{"formula": "PtSrGeO₅", "sg": "No. 15", "xc": "DFT-r2SCAN", "formation energy per atom [eV atom⁻¹]": -1.78}
{"formula": "Hf3BC2", "sg": "Cmcm", "xc": "DFT-r2SCAN", "formation energy per atom [eV atom⁻¹]": -0.99}
{"formula": "Li2NiGeO4", "sg": "Imma", "xc": "r2SCAN+U", "formation energy per atom [eV atom⁻¹]": -1.92}
{"formula": "InAg₂Sc₃", "sg": "No. 123", "xc": "DFT-r2SCAN", "formation energy per atom [eV atom⁻¹]": -0.36}
{"formula": "CdAuKTe₂", "sg": "No. 13", "xc": "r2SCAN+rVV10", "remark": "doubtful: it includes the strain energy of another functional's geometry", "formation energy per atom [eV atom⁻¹]": -0.60}
{"formula": "In₃RhLa₃Si₂", "sg": "No. 189", "xc": "DFT-r2SCAN", "formation energy per atom [eV atom⁻¹]": -0.77}
{"formula": "NbCuTl₂S₄", "sg": "No. 70", "xc": "DFT-r2SCAN", "formation energy per atom [eV atom⁻¹]": -0.78}
{"formula": "Pb2Zn2SSe3", "sg": "R3m", "xc": "MACE-MPA-0 (machine-learned potential)", "formation energy per atom [eV atom⁻¹]": -0.52}
{"formula": "GaIn₄Pd", "sg": "No. 141", "xc": "DFT-r2SCAN", "formation energy per atom [eV atom⁻¹]": -0.26}
{"formula": "Ag2Au4In3", "sg": "C2/m", "xc": "DFT-r2SCAN", "formation energy per atom [eV atom⁻¹]": -0.15}
{"formula": "Ga₅HfTi₂", "sg": "No. 107", "xc": "optB88-vdW", "remark": "doubtful: it includes the strain energy of another functional's geometry", "formation energy per atom [eV atom⁻¹]": -0.30}
{"formula": "TiSe", "sg": "P-6m2", "experiment": "TiSe (phase not stated): formation enthalpy = -222 kJ/mol (298.15 K, provisional value, uncertainty 42 kJ/mol, phase homogeneity range uncertain, calorimetry)", "xc": "DFT-r2SCAN", "formation energy per atom [eV atom⁻¹]": -1.28}
{"formula": "La6C2BiSb", "sg": "Fm-3m", "xc": "WC", "formation energy per atom [eV atom⁻¹]": -0.56}
{"formula": "InCu₂AgPd₂", "sg": "No. 187", "xc": "AM05", "remark": "doubtful: it includes the strain energy of another functional's geometry", "formation energy per atom [eV atom⁻¹]": -0.13}
{"formula": "Ba4Bi2O", "sg": "I4mm", "xc": "r2SCAN+rVV10", "formation energy per atom [eV atom⁻¹]": -1.73}
{"formula": "YCa₈", "sg": "No. 139", "xc": "DFT-PBEsol", "formation energy per atom [eV atom⁻¹]": 0.06}
{"formula": "Zn2Ge2P3Sb", "sg": "C2", "xc": "DFT-PBEsol", "formation energy per atom [eV atom⁻¹]": -0.12}
{"formula": "NiNbSe₃", "sg": "No. 11", "xc": "r2SCAN+rVV10", "formation energy per atom [eV atom⁻¹]": -0.66}
{"formula": "SnNi₄La₂P₃", "sg": "No. 115", "xc": "DFT-r2SCAN", "formation energy per atom [eV atom⁻¹]": -0.89}
{"formula": "CsSb2", "sg": "C2/m", "xc": "r2SCAN+rVV10", "formation energy per atom [eV atom⁻¹]": -0.41}
{"formula": "Ag3Hg2In3Se8", "sg": "P-4", "xc": "SCAN", "remark": "doubtful: it includes the strain energy of another functional's geometry", "formation energy per atom [eV atom⁻¹]": -0.40}
{"formula": "wurtzite AgBr", "sg": "P63mc", "experiment": "AgBr (Fm-3m): formation enthalpy = -23.9 kcal/mol, or -0.5182 eV/atom (298 K)", "xc": "DFT-r2SCAN", "formation energy per atom [eV atom⁻¹]": -0.43}
{"formula": "InCo₂Ta", "sg": "No. 225", "xc": "r2SCAN+rVV10", "formation energy per atom [eV atom⁻¹]": -0.17}
{"formula": "RbVH₂P₂O₆", "sg": "No. 36", "xc": "r2SCAN+U", "formation energy per atom [eV atom⁻¹]": -2.10}
{"formula": "Pd₂Ba₆As", "sg": "No. 12", "xc": "r2SCAN+rVV10", "formation energy per atom [eV atom⁻¹]": -0.61}
{"formula": "V₂U₂CuKO₁₂", "sg": "No. 7", "xc": "DFT-r2SCAN", "formation energy per atom [eV atom⁻¹]": -2.70}
{"formula": "C₁₀H₁₈", "sg": "No. 14", "xc": "r2SCAN+rVV10", "formation energy per atom [eV atom⁻¹]": -0.10}
{"formula": "CrPd2O6", "sg": "C2/m", "case": "spins ferromagnetic", "xc": "rev-vdW-DF2", "formation energy per atom [eV atom⁻¹]": -0.95}
{"formula": "V₄Ag₁₁KO₁₆", "sg": "No. 61", "xc": "revPBE", "formation energy per atom [eV atom⁻¹]": -1.13}
{"formula": "MnP-type platinum monogermanide", "experiment": "formation enthalpy = -91 kJ/mol (by direct synthesis calorimetry)", "xc": "DFT-PBE", "formation energy per atom [eV atom⁻¹]": -0.46}
{"formula": "PtCa₂Ba", "sg": "No. 63", "xc": "DFT-r2SCAN", "formation energy per atom [eV atom⁻¹]": -0.58}
{"formula": "TaNbAu4", "sg": "Cmmm", "xc": "DFT-r2SCAN", "formation energy per atom [eV atom⁻¹]": -0.12}